Simulation summary

[BEEF-vdW] L12 Ag3In, +0.5% uniaxial strain parallel to [111] (remark: doubtful: the k-mesh, or the interpolation on it, may be too coarse): average volume per atom = 19.8 Å³ per atom [experiment: unstrained Ag3In (Pm-3m): volume = 17.79 Å³/atom (diffraction)]
[r2SCAN meta-GGA] La10MgTi7O30 (lanthanum magnesium titanium oxide) (P3): average volume per atom = 12.4 Å³ per atom
[r2SCAN meta-GGA] Hf4NiGe4 (hafnium nickel germanide) (C2/m): D(E_F) = 0.48 per eV per atom
[r²SCAN + SOC] In4S3 (indium sulfide) (Pnnm) (remark: The undoped crystal's own electrons and holes change the coefficient by 10 μV/K or more up to 10¹⁸ per cm³ at 900 K, and the second set's often at heavier doping and lower temperature too. Those values hang on the gap, and on giving electrons and holes the same relaxation time. r2SCAN usually makes a gap too narrow. HSE06 gives these bands a gap of 1.03 eV): undoped conductivity σ divided by scattering time τ at 600 K = 0.0019 ×10¹⁸ per Ω m s, undoped conductivity σ divided by scattering time τ at 900 K = 0.045 ×10¹⁸ per Ω m s